Computed values

Ba2NdAlO5 (P21) | DFT-r2SCAN | stiffness matrix element C11: 117 GPa | stiffness matrix element C12: 51.7 GPa | stiffness matrix element C13: 27.8 GPa | stiffness matrix element C22: 147 GPa | stiffness matrix element C23: 37.1 GPa | stiffness matrix element C33: 121 GPa
CuYBaTeS2 (Cmcm, no. 63) | r2SCAN+rVV10 | E_hull: 66 meV atom⁻¹ | E_coh per atom: 5.00 eV atom⁻¹ | crystal density: 4.95 g/cm³ | formation enthalpy with spin-orbit coupling: -1.767 eV atom⁻¹
Co2MoCrTi4 (P4/mmm, no. 123) | MS-B86bl | volume: 14 Å^3/atom
CrB-type TaB, uniaxial strain ∥ [001]: +1.5%, transverse dimensions constant | optB88-vdW | N(E) within ~0.2 eV of EF: 0.215 states/eV per atom | average vF: 6.244 10⁵ m/s | energy relative to the unstrained structure: 4.053 meV atom⁻¹ | applied uniaxial stress (σ > 0 for tension): 7.651 GPa
Ca2Te7O16 (C2), temperature: 300 | DFT-r2SCAN | c-axis lattice thermal conductivity at 300 K from the Boltzmann transport equation with r2SCAN: 0.80 W m⁻¹ K⁻¹
Rh3Gd7 (P6_3mc, no. 186) | DFT-r2SCAN | nearest-neighbour bond length d(Gd–Rh): 2.80 angstrom
Cu2O (Pn-3m), Mn migration by the interstitial mechanism, cuprite, charge +1, unpaired electrons: 4 | DFT-r2SCAN (remark: In r2SCAN a form with the displaced host atom further from the guest, or the host further rearranged, lies up to 0.3 eV below the lowest compact form) | migration barrier for 3D diffusion: 0.59 eV
film of Pd (001) on LaOCl (001) | r2SCAN+rVV10 with HSE06 band edges | n-type Schottky barrier height: 2.19 eV
TiTe (P-6m2, no. 187) | DFT-HSE06 | calculated band-gap energy: 0.0 eV
AuMgLaP2 (P3m1, no. 156) | DFT-r2SCAN | shear elastic modulus: 41.4 GPa | Young's modulus: 106 GPa | Poisson's coefficient ν: 0.27 | crystal density: 6.44 g/cm³ | hydrostatic bulk modulus: 77.7 GPa | elastic anisotropy (universal index): 0.42
CaAu8Al4 (I4/mmm) | DFT-r2SCAN | plasma frequency ωp: 5.42 eV | Fermi velocity vF (rms): 8.33 ×10⁵ m/s | product of resistivity and mean free path: 14.5 ×10⁻¹⁶ Ω m² | minimum plasma frequency: 5.35 eV | ωp,max: 5.57 eV | best-axis ρλ: 13.6 ×10⁻¹⁶ Ω m²
D03 AlFe3, ε_biax = +2% in the (001) plane | HSE12s | volume: 13 Å^3/atom
Cu2Sr2TeO6Br2 (P2_1/c, no. 14) | DFT-r2SCAN | mean phonon frequency ⟨ω⟩ for Sr atoms: 112 1/cm | mean phonon frequency ⟨ω⟩ for Cu atoms: 211 1/cm | mean phonon frequency ⟨ω⟩ for Te atoms: 252 1/cm | mean phonon frequency ⟨ω⟩ for Br atoms: 90 1/cm | mean phonon frequency ⟨ω⟩ for O atoms: 447 1/cm
Zr4AgIn (P2/m) | HISS | N(E) within ~0.4 eV of EF: 0.578 states/eV per atom
Hf4BaS8 (R-3m, no. 166) | r2SCAN+rVV10 | plasma frequency ωp: 2.88 eV | Fermi velocity vF (rms): 5.08 ×10⁵ m/s | product of resistivity and mean free path: 30.8 ×10⁻¹⁶ Ω m² | minimum plasma frequency: 0.76 eV | ωp,max: 3.49 eV | best-axis ρλ: 21.1 ×10⁻¹⁶ Ω m²
CuPd5Ca6 (Immm, no. 71) | DFT-r2SCAN | unscreened Drude plasma energy: 4.49 eV | minimum unscreened plasma energy over polarizations: 4.37 eV | lowest volume plasmon energy Ep: 9.67 eV | localized surface plasmon resonance quality factor −ε1/ε2 at 633 nm: 1.6 | solar absorptance of an opaque sample: 31 % | visible light transmission (VLT) through a 10 nm film: 48 %
ZnCd2 (C2/m, no. 12), same cell size and shape as Au2Zn | DFT-r2SCAN (remark: without LO-TO splitting) | highest phonon wavenumber at q = 0 (without LO–TO splitting): 186 1/cm
RhMnTiHf (P4mm, no. 99), (110) slab, slab thickness = 4.4 Å | DFT-PBEsol | net magnetic moment μ: 0.4 μ_B/atom
zinc-blende InP, Cd–Zn complex (Cd_In–Zn_In) | DFT-HSE06 (remark: the host may rearrange around Cd_In–Zn_In(0); shallow levels aren't counted) | max. stable charge state: 0 e
Be5CuHf3 (P-62m, no. 189) | r2SCAN, harmonic | r2SCAN-calculated lowest optical vibrational frequency at Γ (minus sign for imaginary modes): 90 1/cm | ω_max(Γ) (r2SCAN, no LO-TO splitting): 612 1/cm | lowest wavenumber of the cell-doubling phonons calculated with r2SCAN (negative if imaginary): -134 1/cm | wavenumber of the largest imaginary mode at the r²SCAN level (written as negative, 0 if absent): -134 1/cm | maximum phonon wavenumber at the r2SCAN level: 613 1/cm
MnS (Cmc2_1, no. 36) | DFT-PBEsol | volume: 19 Å^3/atom; vs measured: MnS (F-43m): volume = 21.95 Å³/atom (diffraction)
BiAg2GaS4 (I-4) | MS-B86bl | E_form: -0.2 eV atom⁻¹
Pt5Ni2Ge (Pbam, no. 55) | DFT-r2SCAN | abs(CQ) for Ge: 35.9 MHz | highest nuclear quadrupole resonance frequency of germanium: 5.87 MHz
C18H48GeSi4 (R3, no. 146) | r2SCAN+rVV10 | E_form: -0.2 eV atom⁻¹
ZrSrNSF (Pmmn, no. 59) | DFT-r2SCAN | shear elastic modulus: 54 GPa | Young's modulus: 135 GPa
Cu2Pt3Rh (P4/mmm, no. 123) | DFT-r2SCAN | bulk elastic modulus: 227 GPa
ZnAuMg (Imma, no. 74) | DFT-HSE06 | calculated band-gap energy: 0.0 eV
Mg2SeTe (I-42d, no. 122), ε_biax = +1.5% in the (100) plane | evGW0@PBEsol | calculated Eg (direct): 3.596 eV
ScNaS2 (R-3m, no. 166) | DFT-PBEsol | volume: 20 Å^3/atom
AgGdPb14S16 (R-3m, no. 166) | r2SCAN+rVV10 | crystal density: 7.40 g/cm³ | energy above the lowest-energy combination of other phases: 13 meV atom⁻¹ | E_coh per atom: 3.88 eV atom⁻¹
La8SiBi3Te4 (R-3m, no. 166) | r2SCAN+rVV10 | mean net atomic charge of La from Bader analysis: 1.54 e | mean net atomic charge of Si from Bader analysis: -1.98 e | mean net atomic charge of Bi from Bader analysis: -1.61 e | mean net atomic charge of Te from Bader analysis: -1.39 e
ZnMgSe2 (P-6m2, no. 187), +1% [0001] uniaxial strain | DFT-PBEsol | cell parameter a: 4.344 angstrom | cell length c: 5.704 angstrom | crystal density: 4.412 g/cm³ | ⟨dNN⟩: 2.508 angstrom | shortest Mg–X distance (X in the first shell): 2.508 angstrom | d_max from Mg to its first coordination shell: 2.852 angstrom